DFT results

formula & space group & case & lab value & method & remark & result \\
\hline
SrPbHf2O6 & Pmm2 & +1.5% biaxial strain in the (001) plane & - & DFT-PBE & - & volume per atom 14.7 Å^3/atom \\
AlN & Fm-3m & - & - & r²SCAN+rVV10 & - & total magnetic moment per atom 0.00 μB/atom \\
SrIn$_{2}$O$_{4}$ & Pnma & - & - & DFT (r2SCAN) & - & total magnetic moment per atom 0.00 μB/atom \\
Mn$_{4}$CrS$_{5}$ & I$\bar{4}$ & - & - & r²SCAN+rVV10 & - & density ρ 3.47 g/cm^3; energy relative to the most stable decomposition products 76 meV/atom; cohesive energy of the solid 4.29 eV per atom \\
SbO(AsO$_{4}$) & C2/c & - & SbO(AsO4) (P212121): volume 14.04 Å³/atom (diffraction) & DFT (r2SCAN) & - & volume per atom 13.4 Å^3/atom \\
D022 TiAl$_{3}$ & - & - & - & DFT-PBEsol & - & bulk resistivity × MFP, basal plane 14.11 10⁻¹⁶ Ω m²; c-axis resistivity–mean free path product 15.28 10⁻¹⁶ Ω m² \\
ScNi2 & Fd-3m & - & - & DFT (LDA) & - & calculated energy band gap 0.00 eV \\
CsMnAs & P4/nmm & - & - & r²SCAN+rVV10 & - & density ρ 5.15 g/cm^3; energy relative to the most stable decomposition products -133 meV/atom; cohesive energy of the solid 3.11 eV per atom \\
NaBP2O7 & Aem2 & - & - & r²SCAN+rVV10 & - & density ρ 2.26 g/cm^3; energy relative to the most stable decomposition products 50 meV/atom; cohesive energy of the solid 5.57 eV per atom \\
F3 Se1 Ta1 & Cmc2$_{1}$ & - & - & r²SCAN+rVV10 & - & total magnetic moment per atom 0.00 μB/atom \\
Sn2ZnO3 & P-3m1 & - & - & SevenNet-l3i5 (machine-learned potential) & without LO-TO splitting & top zone-centre optical mode 461 cm⁻¹ \\
KBaYF6 & P-6 & - & - & hybrid DFT (HSE06) & - & formation energy from the elements -3.90 eV per atom \\